Calculated properties

## CaIrSi3 (space group I4mm), spin-orbit: if heavy
Eliashberg theory (on r2SCAN's linear response, with PBEsol's spin-orbit correction) results
isotropic Eliashberg Tc: 3.6 K
anisotropic Eliashberg Tc (r2SCAN, with any spin-orbit correction): 4.0 K
λ: 0.62
ω_log (r2SCAN, with any SOC correction): 20.0 meV
Sommerfeld constant from r2SCAN with any spin-orbit coupling correction included: 7.14 mJ/(mol K²)
intrinsic London penetration depth from r²SCAN, with any correction for spin-orbit coupling: 58 nm
expt.: superconducting temperature = 3.6 K (from the specific heat's onset, on a multiphase polycrystal), electron–phonon coupling constant = 0.56 (noncentrosymmetric tetragonal, CeIrSi3 structure type, single crystal, by McMillan's formula, specific heat with McMillan inversion), Sommerfeld coefficient = 6.6 mJ/(mol K²) (from 0.35 to 5 K, by heat capacity, on single crystals)